DFT results

monoclinic CuTa₃O₈ [P2₁/c, #14] / r2SCAN / volume: 12.1 Å³ per atom
cubic NaBaTiBiO₆ [F4̄3m, #216] / MACE-MPA-0 (machine-learned potential) / volume: 13.9 Å³ per atom
L10 CoPd / r2SCAN / volume: 13.1 Å³ per atom
hexagonal Y₂CuAl₃ [P6₃/mmc, #194] / PBEsol / volume: 18.8 Å³ per atom
trigonal ZrSiC₂ [P3m1, #156] / PBEsol / volume: 13.2 Å³ per atom
1T-chromium disulfide / r²SCAN+rVV10 / volume: 17.2 Å³ per atom
cubic Ba₃CaPd [Pm3̄m, #221] / r2SCAN / volume: 50.7 Å³ per atom
trigonal RbKAgRhH₆ [P3m1, #156] / r2SCAN / volume: 15.7 Å³ per atom
trigonal Eu₂Zn₂O₂SeS [P3m1, #156] / r2SCAN / volume: 19.4 Å³ per atom
Ga3AlP4 [P-4m2] / N12 / volume: 19.8 Å³ per atom
triclinic MgSc₅Nb₆O₂₄ [P1̄, #2] / r2SCAN / volume: 11.7 Å³ per atom
SrPdZnGa [Cm] / HSE06 / volume: 23.3 Å³ per atom
monoclinic Pb₁₆Zn₄Ti₃GeNb₈O₄₈ [Cm, #8] / r2SCAN / volume: 13.6 Å³ per atom
Rb2TcCl2Br4 [I4/mmm] / r2SCAN / volume: 30.1 Å³ per atom
orthorhombic TbNiSn [Pnma, #62] / r2SCAN / volume: 20.3 Å³ per atom
trigonal CoNi₂Cu₂ [P3̄m1, #164] / r2SCAN / volume: 10.9 Å³ per atom
C15 LaPt2 [Fd-3m] / r2SCAN / volume: 19.9 Å³ per atom; vs experiment: volume = 19.63 Å³/atom (diffraction)
tetragonal Ca₂YAg [P4mm, #99] / MACE-MPA-0 (machine-learned potential) / volume: 32.6 Å³ per atom
triclinic Pd₂AgZn [P1̄, #2] / r2SCAN / volume: 15.1 Å³ per atom
orthorhombic Na₂CuSbS₄ [Amm2, #38], -3% biaxial strain parallel to (001) / r2SCAN / volume: 24.6 Å³ per atom
tetragonal CuPt [P4/nmm, #129] / TM / volume: 13.2 Å³ per atom
HfZrFeRh [F-43m] / r2SCAN / volume: 16.9 Å³ per atom
orthorhombic Cs₂Al₂Si₃O₁₀ [Fdd2, #43] / r2SCAN / volume: 16.4 Å³ per atom
Na5Tb4Si4O16F [I-4] / r2SCAN / volume: 12.1 Å³ per atom
rhombohedral CmHCl₂ [R3m, #160] / r²SCAN+rVV10 / volume: 20.6 Å³ per atom
monoclinic MgZn₂Cl₆ [C2/m, #12] / LDA / volume: 20.2 Å³ per atom
trigonal Li₄Y₂Zr₃N₇ [P3̄m1, #164] / r2SCAN / volume: 11.4 Å³ per atom
monoclinic IrAsP [P2₁, #4] / r2SCAN / volume: 16.4 Å³ per atom
orthorhombic CaIn₅Bi₂ [Pbam, #55] / r²SCAN+rVV10 / volume: 27.7 Å³ per atom
orthorhombic LiNb₂O₄N [Cmcm, #63] / r2SCAN / volume: 12.5 Å³ per atom
hexagonal CaAu₂Ga [P6₃/mmc, #194] / r2SCAN / volume: 20.6 Å³ per atom
tetragonal CsSi (cesium monosilicide) [I4₁/acd, #142] / r²SCAN+rVV10 / volume: 36.5 Å³ per atom; vs experiment: CsSi (P-43n): volume = 38.53 Å³/atom (293 K, diffraction)